First-principles data

| Formula | Space group | experiment | Functional | Result |
|---|---|---|---|---|
| Ti5MoBi2 | #139 | - | r²SCAN | shear modulus G 61.0 GPa; Young's modulus (Y) 158 GPa; Poisson coefficient 0.29; calculated density 8.52 g/cm³; bulk modulus −V(∂P/∂V) 125 GPa; Ranganathan–Ostoja-Starzewski anisotropy index 0.11 |
| β-ReCl4 | P2/c | - | r²SCAN+rVV10 | shear modulus G 12.2 GPa; Young's modulus (Y) 29.7 GPa; Poisson coefficient 0.22; calculated density 4.59 g/cm³; bulk modulus −V(∂P/∂V) 15.4 GPa; Ranganathan–Ostoja-Starzewski anisotropy index 1.1 |
| MnPd6Cu5 | #65 | - | r²SCAN | shear modulus G 51.3 GPa; Young's modulus (Y) 140 GPa; Poisson coefficient 0.36; calculated density 10.4 g/cm³; bulk modulus −V(∂P/∂V) 167 GPa; Ranganathan–Ostoja-Starzewski anisotropy index 5.0 |
| LaPtAl2Ge | #107 | - | r²SCAN | shear modulus G 58.7 GPa; Young's modulus (Y) 148 GPa; Poisson coefficient 0.26; calculated density 7.64 g/cm³; bulk modulus −V(∂P/∂V) 101 GPa; Ranganathan–Ostoja-Starzewski anisotropy index 0.03 |
| UPd5Ag2 | #139 | - | r²SCAN | shear modulus G 45 GPa; Young's modulus (Y) 123 GPa |
| clinoenstatite (MgSiO3) | P21/c | density = 3.19 g/cm³ (clinoenstatite, theoretical density), bulk modulus = 108.5 GPa (powder, synchrotron X-ray diffraction in a multi-anvil press); MgSiO3 (enstatite, Pbca): Poisson's ratio = 0.22; MgSiO3 (perovskite, Pnma): shear modulus = 184.2 GPa (298 K, Voigt-Reuss-Hill average); MgSiO3 (phase not stated): Young's modulus = 90 GPa (ceramic) | r²SCAN | shear modulus G 78.6 GPa; Young's modulus (Y) 193 GPa; Poisson coefficient 0.22; calculated density 3.21 g/cm³; bulk modulus −V(∂P/∂V) 113 GPa; Ranganathan–Ostoja-Starzewski anisotropy index 0.28 |
| Sc2Mn3Si4 | #14 | - | r²SCAN | shear modulus G 82.4 GPa; Young's modulus (Y) 189 GPa; Poisson coefficient 0.15; calculated density 4.66 g/cm³; bulk modulus −V(∂P/∂V) 87.4 GPa; Ranganathan–Ostoja-Starzewski anisotropy index 0.29 |
| Mg14AgIn | P4/mmm | - | r²SCAN | shear modulus G 15.1 GPa; Young's modulus (Y) 40.5 GPa; Poisson coefficient 0.34; calculated density 2.67 g/cm³; bulk modulus −V(∂P/∂V) 42.8 GPa; Ranganathan–Ostoja-Starzewski anisotropy index 7.8 |
| LiFe6Ge4 | R-3m | - | r²SCAN | shear modulus G 68 GPa; Young's modulus (Y) 172 GPa |
| RhPd2Pt5 | #69 | - | r²SCAN | shear modulus G 82.8 GPa; Young's modulus (Y) 223 GPa; Poisson coefficient 0.35; calculated density 17.8 g/cm³; bulk modulus −V(∂P/∂V) 240 GPa; Ranganathan–Ostoja-Starzewski anisotropy index 0.63 |
| Sc3Pt2In | P4/mmm | - | r²SCAN | shear modulus G 40.1 GPa; Young's modulus (Y) 107 GPa; Poisson coefficient 0.33; calculated density 9.14 g/cm³; bulk modulus −V(∂P/∂V) 105 GPa; Ranganathan–Ostoja-Starzewski anisotropy index 0.95 |
| wurtzite-derived Zn2PN3 | - | - | r²SCAN | shear modulus G 105 GPa; Young's modulus (Y) 266 GPa |
| Cu3S4 | Fd-3m | - | r²SCAN | shear modulus G 22 GPa; Young's modulus (Y) 62 GPa |
| CaCdW2O8 | I-4 | - | r²SCAN | shear modulus G 31 GPa; Young's modulus (Y) 84 GPa |
| Ba5As2OSe | #36 | - | r²SCAN+rVV10 | shear modulus G 16.5 GPa; Young's modulus (Y) 42.3 GPa; Poisson coefficient 0.28; calculated density 5.15 g/cm³; bulk modulus −V(∂P/∂V) 30.9 GPa; Ranganathan–Ostoja-Starzewski anisotropy index 0.60 |
| BaNbF7 | #11 | - | r²SCAN | shear modulus G 23.5 GPa; Young's modulus (Y) 60.0 GPa; Poisson coefficient 0.28; calculated density 4.61 g/cm³; bulk modulus −V(∂P/∂V) 43.5 GPa; Ranganathan–Ostoja-Starzewski anisotropy index 0.77 |